Formula, Symmetry, System, Functional, Volume [Å³/atom], experiment
KDP (KH2PO4), Fdd2, -, PBE, 13, volume 11.85 Å³/atom (diffraction)
KSi2N3, Cmc21, -, r2SCAN, 11, -
Th2FeLaO6, R-3m, -, r2SCAN+U, 16, -
MoNb2Zr2B4, Immm, no spin, r2SCAN, 13, -
AlBPSb, P3m1, -, PET-OMAD-S (machine-learned potential), 19, -
vanadium(III) oxybromide (VOBr), Pmmn, -, r2SCAN+rVV10, 18, volume 17.92 Å³/atom (diffraction)
BiNaO2, Pm, -, HSE06+D3, 15, BiNaO2 (C2/c): volume 15.60 Å³/atom (diffraction)
AlKSeCl2, Ima2, -, r2SCAN, 30, -
bismuth telluride chloride (BiTeCl), Pnma, -, r2SCAN+rVV10, 31, -
AlCu2Gd6, Immm, -, r2SCAN, 27, -
AgErTe2, P3m1, -, r2SCAN, 31, -
chalcopyrite copper indium telluride, -, at 3 GPa, LDA, 27, CuInTe2 (I-42d) at ambient pressure: volume 29.33 Å³/atom (diffraction)
Al2Ta, P6/mmm, -, PBE, 16, -
LuSiB3O8, P2_1/c, -, r2SCAN, 9, -
Ga2GeO5, C2/m, -, r2SCAN, 10, -
lanthanum oxyselenide (La2O2Se), P-3m1, -, PET-MAD-S 1.6 (machine-learned potential), 21, volume 20.44 Å³/atom (diffraction)
Ba2(SeO3)(SeO4), Pmc21, -, r2SCANh, 17, -
Tl3GaS3, P-1, no spin, optB86b-vdW, 26, -
PtLi3H3, P4/mmm, -, r2SCAN, 9, -
Au3AgBr4, P222, -, vdW-DF-cx, 26, -
L21 GaNi2Sc, -, -, r2SCAN, 13, volume 13.67 Å³/atom (diffraction)
MnSr3S5, P6_3/m, -, r2SCAN, 23, -
B2NAs, P-4m2, -3% uniaxial strain along [110], PBE, 10, -
GeSSe, P3m1, -, PET-OMat-S+D3(BJ) (machine-learned potential), 21, -
CuYOS, Cmme, -, r2SCAN+D4, 16, -
galena (lead(II) sulfide), Fm-3m, -, LDA, 25, "volume 26.06 Å³/atom (250 K, diffraction)"
Au2Ba3O6, Pmmm, -, r2SCAN, 18, -
OsTcWSc, P4/nmm, -, r2SCAN, 16, -
rock-salt NaCl, -, -, PBEsol, 22, "volume 22.42 Å³/atom (295 K, diffraction)"
Re3Nd2Si5, P4/mnc, -, r2SCAN, 17, volume 17.10 Å³/atom (diffraction)
SnPtScLi, F-43m, -, r2SCAN, 17, -
rock-salt copper(I) hydride, -, -, r2SCAN, 7, CuH (P63mc): volume 8.36 Å³/atom (diffraction)